Calculated properties

| Crystal | Space group | System | Functional | Remark | Magnetic moment [μB per atom] | observed |
|---|---|---|---|---|---|---|
| GaSn₁₅O₃₂ | Fmmm | - | B3LYP | the magnetic order is undecided | 0.02 | - |
| SbAs | Pnma | - | r2SCAN | - | 0.00 | - |
| lacunar spinel AlV₄S₈ | F4̄3m | - | LDA | - | 0.00 | - |
| Mn₂Pd₃Au₆ (001) | C2/m | 9.8 Å film | optB86b-vdW | - | 0.84 | - |
| Li₂Cu₅Zn₅ | P3m1 | - | r2SCAN | - | 0.00 | - |
| V₃Mn₆AlGa₂ | Immm | - | PBEsol | doubtful | 0.49 | - |
| Pt₄CoAl₅ | P4/mmm | - | LDA | - | 0.06 | - |
| VMn2Co3 | Cmmm | - | r2SCAN | - | 1.66 | - |
| InCrO4 | Cmcm | - | r2SCAN+U | - | 0.00 | - |
| CeCuGa₃ | I4mm | - | r2SCAN | - | 0.00 | CeCuGa3 (tetragonal BaAl4-type, Cu/Ga disordered, I4/mmm): saturation moment per atom = 0.28 μB (single crystal, 2 K, SQUID magnetisation) |
| MnCoF6 | R-3 | - | PBEsol | not the ground state | 0.75 | - |
| Ti₈C₄N₃ | C2/m | - | PBEsol | - | 0.00 | - |